Simulation summary

When the (100) surface of HfZrAs2S2 (Imm2) (5.3 Å slab) is calculated with HSE06, the work function is 3.43 eV.
We ran HSE06 on BaLa2CoS5 (I4/mcm) and found that its calculated band gap is 2.45 eV.
We ran r2SCAN on the Ga_Zn defect in Mn3Pd4Zn (I4/mmm) (1-in-4 replacement) and found that its density of states within about 0.4 eV of the Fermi level is 0.306 states/eV per atom, its spin polarisation near the Fermi level is 2.70 %, its net spin moment of the cell is 0.161 μB and its largest spin moment on one atom is 4.239 μB.
When Fm-3m Pt(111) on P42/mnm SnO2(101) is calculated with r2SCAN+rVV10 with HSE06 band edges (remark: this method failed a lab check: a barrier's change between two metals on one substrate), the electron barrier is 0.554 eV and the hole barrier is 2.30 eV.
When electrons in SrCaS6 (C2) is calculated with HSE06 + spin-orbit coupling, the Seebeck coefficient at 300 K (doping 1e+18 per cm³) is -487 μV/K, the Seebeck coefficient at 300 K (doping 1e+19 per cm³) is -294 μV/K, the Seebeck coefficient at 300 K (doping 1e+20 per cm³) is -139 μV/K and the Seebeck coefficient at 300 K (doping 1e+21 per cm³) is -70 μV/K.
When a film of amorphous Si0.9Sc0.1O1.95 on Si is calculated with r2SCAN with hybrid band edges (remark: a learned potential made the glass; this method failed its lab check), the electron barrier is 2.849 eV and the hole barrier is 5.161 eV.
We ran r2SCAN+rVV10 on Mg3Mn2HgSe6 (P3m1) (remark: not the ground state) and found that its electron effective mass is 0.21 m_e.
When C20H26CoF8N4O10 (P-1) is calculated with r2SCAN+rVV10, the magnetisation is 0.053 T.
When VO2 (Pnma) (at 300 K) is calculated with r2SCAN+U, the lattice thermal conductivity is 9.1 W/(m K), the isotopically pure lattice thermal conductivity is 9.1 W/(m K), the lattice thermal conductivity in 100 nm grains is 6.6 W/(m K), the lattice thermal diffusivity is 4.6 mm²/s, the isochoric heat capacity is 1.96 MJ/(m³ K) and the heat capacity weighted anharmonic linewidth percent of frequency is 1.7. In the lab, VO2 (P21/c) shows a thermal conductivity of 3.5 W/(m K) (polycrystal, 99% dense, 295 K, laser flash).
We ran r2SCAN on Ca4Ag2Au5 (P2/m) and found that its states at Fermi level with spin-orbit coupling is 0.33 per eV per atom.
We ran r2SCAN+rVV10 on Ni(111) deposited on NaTaO3(001) and found that its spacing is 1.56 Å.
When Cd(0001) on TiSi2(001) (C49 structure) is calculated with r2SCAN+rVV10, the work of separation is 1.16 J/m², the work of adhesion (at most twice the metal's surface energy) is 0.92 J/m², the contact angle is 0 degrees and the spacing is 2.45 Å.
We ran r2SCAN+rVV10 on Ba2RuIrSi2 (P-4m2) and found that its unscreened plasma energy of free electrons is 2.46 eV, its least unscreened plasma energy over polarisations is 2.37 eV, its lowest plasmon is 10.77 eV, its sunlight absorbed by an opaque piece is 58 %, its daylight through a 10 nm film is 49 % and its width of hyperbolic range is 0.00 eV.
When CaNiO3 (P63mc) is calculated with r2SCAN+U, the distance to the next valence band is 0.38 eV.
When Ba5Si3F (I4/mcm) is calculated with r2SCAN, the mean Bader charge (Ba) is 1.20 e, the mean Bader charge (Si) is -1.70 e and the mean Bader charge (F) is -0.89 e.
When Ce2W3O12 (C2/c) is calculated with r2SCAN+U, the mean Bader basin volume (Ce) is 17.5 Å³, the mean Bader basin volume (W) is 10.1 Å³ and the mean Bader basin volume (O) is 15.4 Å³.